crystal; space group; case; theory; remark; result; measured
Cs2MnSnBr6; Fm-3m; -; r²SCAN+U+rVV10; -; "density of states effective mass for electrons 0.88 m₀; effective DOS Nc (T = 300 K) 2.1e+19 cm⁻³; energy offset of the next same-spin conduction band 0.55 eV; effective mass (holes) 1.2 m₀; density-of-states mass md* for holes 2.3 m₀; Nv at 300 K 8.8e+19 cm⁻³"; -
trigonal MgCl2(0001)/tetragonal CuGaS2(110) heterointerface, lattice match 2; -; -; r²SCAN+rVV10 with HSE06 band edges; -; "valence band discontinuity ΔEv (positive if higher in MgCl2) -2.96 eV; conduction band discontinuity ΔEc (positive if higher in MgCl2) 1.86 eV"; -
Hf2Zr3In3; Immm; -; r²SCAN; -; "reflectance at 450 nm 49 %; reflectance at 550 nm 52 %; reflectance at 633 nm 55 %; reflectance at 650 nm 55 %"; -
Hg2CdTeSSe; P2_1; -; HSE; -; theoretical lowest direct bandgap 0.701 eV; -
BaMnO3; P63mc; -; revPBE+D3; the highest of several in any direction; ωLO(Γ) 658 cm-1; -
C14H17N3; P-1; -; r²SCAN+rVV10; -; "electron effective mass at 25° from [10−1] 4.9 m₀; electron effective mass at 8° from [101] 5.4 m₀"; -
LiNaPo; P4/nmm; -; r²SCAN+rVV10; -; "shear modulus of elasticity 14.0 GPa; Young's modulus E 34.8 GPa; negative ratio of transverse to axial strain 0.25; theoretical density 4.97 g/cm3; bulk modulus −V(∂P/∂V) 22.8 GPa; elastic anisotropy (universal index) 0.26"; -
IrFe4Cr; F-43m; -; r²SCAN; -; "PDOS(EF) of chromium 3d orbitals per eV per atom of Cr 0.35; PDOS(EF) of iron 3d orbitals per eV per atom of Fe 0.42; PDOS(EF) of iridium 5d orbitals per eV per atom of Ir 0.40"; -
SnPb3Te4; Pm-3m; -; r²SCAN+rVV10; -; B0 45 GPa; -
La2Mo3O12; P-421m; -; r²SCAN; -; bandgap (r2SCAN, SOC not included) 4.17 eV; La2Mo3O12 (crystalline La2Mo3O12 with isolated MoO4 tetrahedra, C2/c): band gap = 3.6 eV (powder, diffuse reflectance)
SrLaCuSe3; Cmcm; -; r²SCAN+rVV10; -; "stiffness coefficient c44 0.5 GPa; stiffness coefficient c55 30.1 GPa; stiffness coefficient c66 36.8 GPa"; -
La2SiO4CN2; P-1; free holes; HSE06 with spin–orbit coupling; -; "(PF/τ)_max (300 K) 12 ×10¹⁰ W/(m K² s); (PF/τ)_max (600 K) 22 ×10¹⁰ W/(m K² s); (PF/τ)_max (900 K) 32 ×10¹⁰ W/(m K² s)"; -